DFT results

Crystal & Symmetry & Case & lab value & Functional & Remark & Result \\
\hline
h-boron nitride & - & (Mg_B + V_B) complex & - & r2SCAN & Mg_B–v_B(-1) has rearranged away from the named sites; Mg_B–v_B(-2) may not be converged; Mg_B–v_B can rearrange into a lower defect & double acceptor level (2-/-) above E_v 2.54 eV \\
rhombohedral HfO12S3Zn & R3c, #161 & - & - & r2SCAN & - & powder d_eff 0.81 pm/V; max. d_SHG (all polarizations parallel) 1.15 pm/V; nonlinear optical Miller delta δ_M 0.202 pm/V \\
ziesite (copper(II) pyrovanadate) & - & - & - & r2SCAN & - & calculated E_g (direct) 1.46 eV \\
tetragonal Ge2LaPtZn & P4/nmm, #129 & - & - & r2SCAN & - & ΔE_f -0.85 eV per atom \\
LaMg2GeSi & I4mm & - & - & r2SCAN & - & lanthanum electric field gradient (V_zz) 5.45 ×10²¹ V/m²; EFG asymmetry parameter η at the La site 0.00; magnitude of the La quadrupole coupling constant 27.1 MHz; maximum lanthanum nuclear quadrupole resonance (NQR) frequency 5.81 MHz; magnesium electric field gradient (V_zz) -0.31 ×10²¹ V/m²; EFG asymmetry parameter η at the Mg site 0.88 \\
orthorhombic Co5GeMn6 & Pmmm, #47 & - & - & r2SCAN & - & net magnetization 1.58 μB/atom \\
tetragonal Al5CuNi4 & P4/mmm, #123 & - & - & r2SCAN & - & rigidity modulus 81.1 GPa; elastic modulus (E) 210 GPa; lateral contraction ratio ν 0.29; mass density 6.02 g/cc; bulk modulus B 168 GPa; universal anisotropy factor A_U 1.8 \\
(110) tetragonal Ba9In4 surface & I4/m, #87 & top layer Ba, then In & - & r2SCAN & - & mean specific surface energy 0.45 J/m²; average tensile surface stress (τ_11 + τ_22)/2 0.1 N/m \\
Ca2IrPt3 & R-3m & - & - & r2SCAN & - & volume 18.4 A^3/atom \\
monoclinic BiMg2NaSe & P21/c, #14 & - & - & r2SCAN+rVV10 & - & mass density 4.40 g/cc; E_compound − E_competing phases 44 meV atom⁻¹; crystal binding energy relative to isolated atoms 2.86 eV per atom \\
(10-11) 21R-silicon carbide surface & - & top layer Si, then C, Si, C and Si, from the bulk band edges & SiC (phase not stated): surface ionisation energy = 6.5 eV (approximate value) & HSE06 & - & E_vac − E_VBM 6.24 eV \\
AlGe2S4 & Fd-3m & - & - & r2SCAN+rVV10 & - & rigidity modulus 19 GPa; elastic modulus (E) 52 GPa \\
triclinic C5H5BrNO4Re & P-1, #2 & pressure: 1 GPa & - & CAM-B3LYP & - & calculated E_gap 7.10 eV \\
monoclinic FLaO4W & C2/m, #12 & - & - & HSE06 & - & calculated E_gap 5.98 eV \\
brucite magnesium dihydroxide & - & - & bulk modulus = 36.7 GPa (brucite (CdI2-type, trigonal), single crystal, 300 K, Brillouin spectroscopy) & r2SCAN & - & compression modulus 54 GPa \\
Ba3Sr4Hf6V2Sb2O17 & I4/mmm & - & - & r2SCAN & - & net magnetization 0.00 μB/atom \\